First-principles data

## C₂₈H₃₀O₂S₂ (P1̄), under 1.5 GPa
r²SCAN+D3(BJ) results
volume: 8.4 Å³ per atom
expt.: C28H30O2S2 (P-1) at ambient pressure: volume 9.95 Å³/atom (293 K, diffraction)

## YCr(BO3)2 (R-3)
r2SCAN results
volume: 10.2 Å³ per atom